{"compound": "C₁₂H₁₀CdN₂O₈", "space_group": "No. 13", "method": "r2SCAN+rVV10", "band gap pressure coefficient [meV/GPa]": -102, "calculated hydrostatic deformation potential of the gap (dE_g/dlnV) [eV]": 2.37, "calculated hydrostatic deformation potential of the lowest direct gap (dE/d ln V) [eV]": 2.50, "bulk modulus −V(∂P/∂V) [GPa]": 23.2}
{"compound": "SrPmAgTe₃", "space_group": "No. 11", "method": "r2SCAN+rVV10", "shortest Ag–Te distance [Å]": 2.85, "shortest Pm–Te distance [Å]": 3.10, "shortest Sr–Te distance [Å]": 3.34}
{"compound": "C₄H₆N₆O₃", "space_group": "No. 15", "system": "under an applied pressure of 3 GPa", "method": "r2SCAN+D3(BJ)", "cell volume per atom [Å³ per atom]": 8.2, "experiment": "C4H6N6O3 (C2/c) at ambient pressure: volume = 9.76 Å³/atom (100 K, diffraction)"}
{"compound": "Ce3ScO4Br4", "space_group": "Amm2", "method": "r2SCAN+rVV10", "average volume of cerium atoms by Bader partitioning [Å³]": 18.4, "average volume of scandium atoms by Bader partitioning [Å³]": 10.4, "average volume of oxygen atoms by Bader partitioning [Å³]": 12.4, "average volume of bromine atoms by Bader partitioning [Å³]": 32.1}
{"compound": "AgAu3In4Te8", "space_group": "P1", "method": "a learned potential, on slabs that it relaxed and DFT didn't", "weighted surface energy ⟨γ⟩ from the Wulff construction (slabs optimised with an ML potential, not with DFT) [J m-2]": 0.36, "fractional contribution of the dominant facet family to the Wulff surface area, using MLFF-relaxed rather than DFT-relaxed slabs [%]": 18, "equilibrium morphology flatness from MLFF-optimised slabs without DFT re-optimisation": 1.01, "Wulff shape elongation (MLIP-relaxed slabs, no DFT relaxation)": 1.33, "Wulff shape sphericity (MLIP-relaxed slabs, no DFT relaxation)": 0.909}
{"compound": "C₂₀H₁₂Br₅I", "space_group": "No. 2", "method": "r2SCAN+rVV10", "energy above hull (E_hull) [meV/atom]": 193, "cohesive energy [eV atom⁻¹]": 4.96, "crystallographic density Dx [g cm⁻³]": 2.46, "formation energy with SOC [eV atom⁻¹]": 0.065}
{"compound": "Li₂CuRhO₄", "space_group": "No. 10", "method": "r2SCAN+U", "magnetic moment per atom [μB/atom]": 0.00}
{"compound": "LaPu₄S₅", "space_group": "No. 12", "method": "r²SCAN", "magnetic moment per atom [μB/atom]": 0.00}
{"compound": "P₃N₃Cl₃F₃", "space_group": "No. 36", "method": "HSE", "calculated bandgap [eV]": 6.94}
{"compound": "SrLaRu2O6", "space_group": "Pmn21", "method": "r²SCAN", "logarithmic volume derivative of the magnetic moment": 0.06, "bulk modulus −V(∂P/∂V) [GPa]": 192}
{"compound": "ZnMnSnO₄", "space_group": "No. 74", "method": "r2SCAN+U", "conduction-band effective mass [m0]": 0.28}
{"compound": "I41/amd Sn(110) on Pnma SnS(100)", "method": "r2SCAN+rVV10", "shortest nearest-neighbor distance across the interface [Å]": 3.19, "interface dipole Δ [eV]": 0.37}